formula	space group	case	functional	remark	result	measured
SnGeO4	No. 113	(100) slab, 9.2-Å-thick slab	DFT (PBEsol)	-	mean distance to the nearest neighbour 1.897 Å; distance between the film's outermost nuclei 9.028 Å; shortest distance between two atoms 1.807 Å	-
YGaN2	No. 115	under 5 GPa pressure	DFT (PBEsol)	-	lowest optical phonon at the zone centre (negative if imaginary) 161.7 cm⁻¹	-
fluorite-type LuH2	-	-	r2SCAN meta-GGA	without LO-TO splitting	highest zone-center phonon 1225 cm-1	highest zone-centre phonon 1200 cm⁻¹ (powder, Raman spectroscopy)
BeNiF6	No. 148	-	HSE06 hybrid DFT	-	magnetic moment 0.0 μB/atom	-
trirutile-type Li2MoF6	P42/mnm	-	r2SCAN meta-GGA	-	computed band gap 0.5 eV	-
KVWBr6	No. 146	-	r2SCAN+rVV10	-	magnetic moment 0.0 μB/atom	-
B2 ScCu	Pm-3m	-	r2SCAN meta-GGA	-	resistivity at 300 K 23 μΩ cm	-
GdRh5In4	No. 83	-	r2SCAN meta-GGA	-	density 10.94 g/cm³; energy above competing phases 7 meV/atom; cohesive energy 4.68 eV/atom; states at Fermi level 0.31 per eV per atom	-
antifluorite Li2Te	-	uniaxial ε_[111] = +2.4%, ε⊥ = 0	mBJ	-	hole mass (harmonic mean over directions) 0.601 m_e	-
YScAl2N4	No. 99	-	DFT (PBEsol)	-	lowest optical phonon at the zone centre (negative if imaginary) -196.7 cm⁻¹	-
La2AgO4	No. 64	-	r2SCAN meta-GGA	-	formation energy -2.7 eV/atom	-
Na4MgGe	No. 129	-	r2SCAN meta-GGA	-	resistivity at 300 K of a square wire 8 nm wide in r2SCAN 29.7 μΩ cm	-
SrLuCuTe3	Pnma	-	HSE06 hybrid DFT	-	formation energy -1.4 eV/atom	-
FeSi-type PdAl	-	-	r2SCAN+rVV10	-	density 7.77 g/cm³; energy above competing phases -95 meV/atom; cohesive energy 5.01 eV/atom; states at Fermi level 0.26 per eV per atom	PdAl (rhombohedral, R-3): density 7.75 g/cm³ (298 K, X-ray density, X-ray diffraction)
KBi2FeO6	No. 146	-	HSE06 hybrid DFT	-	largest atomic moment 4.02 μB; magnetisation 0.00 T; lead of parallel spins over the best other order -57 meV per magnetic atom	-
rocksalt CsF	No. 225	-	AFQMC on cohesion (against r2SCAN)	-	correction by AFQMC to the cohesive energy 0.08 eV per atom	-